Calculated properties

1. Li$_{2}$HgBi in No. 225: r2SCAN+rVV10 net magnetic moment 0.00 μB/atom
2. Cs2HgSn in Cmcm: hybrid DFT (HSE06) calculated least direct gap 0.54 eV
3. LiPt$_{2}$ in No. 227: DFT-PBEsol shear modulus (Hill average) 80.35 GPa, Young's modulus (Hill average) 205.6 GPa, elastic constant C11 226.4 GPa, elastic constant C12 119.4 GPa, elastic constant C44 105.5 GPa, Poisson's ratio (Hill average) 0.279
4. Na$_{2}$ThTeO$_{6}$ in No. 148: DFT (r2SCAN) net magnetic moment 0.00 μB/atom
5. Na$_{3}$Y(BO$_{3}$)$_{2}$ in No. 19: DFT (r2SCAN) net magnetic moment 0.00 μB/atom
6. LiMgPtSn in F-43m, (111) surface: r2SCAN+rVV10 surface energy 1.01 J/m2
7. CaLaZn$_{2}$ in No. 225: DFT (r2SCAN) net magnetic moment 0.00 μB/atom
8. Zr6ReSb2 in P-62m: DFT-PBEsol volume 21.2 Å³/atom
9. Bi$_{2}$Te$_{3}$, nanosheet: optB86b-vdW ionization energy 5.60 eV
10. SiP2 in I-42m: r2SCAN+rVV10 volume 18.2 Å³/atom; vs experiment: SiP2 (Pa-3): volume 15.28 Å³/atom (diffraction)
11. TiPt$_{4}$InSi in No. 123: DFT (r2SCAN) density 14.37 g/cm³, cohesive energy 5.59 eV/atom, states at Fermi level 0.52 per eV per atom
12. defect chalcopyrite ZnGa$_{2}$Te$_{4}$ in No. 82: DFT (r2SCAN) hole mass (harmonic mean over directions) 0.233 m_e
13. ScInAlN$_{3}$ in No. 156: DFT-PBEsol (remark: doubtful) hole mass (harmonic mean over directions) 0.702 m_e
14. TiSiSe4 in Cmcm: r2SCAN+rVV10 density 4.76 g/cm³, energy above competing phases 173 meV/atom, cohesive energy 4.15 eV/atom, states at Fermi level 0.22 per eV per atom
15. Ca$_{4}$SbAsO in No. 107: r2SCAN, of the electrons alone, at long wavelengths refractive index 2.687, birefringence 0.071
16. Sc$_{2}$Mg in No. 139: DFT (r2SCAN) density 2.62 g/cm³, cohesive energy 3.29 eV/atom, states at Fermi level 0.536 per eV per atom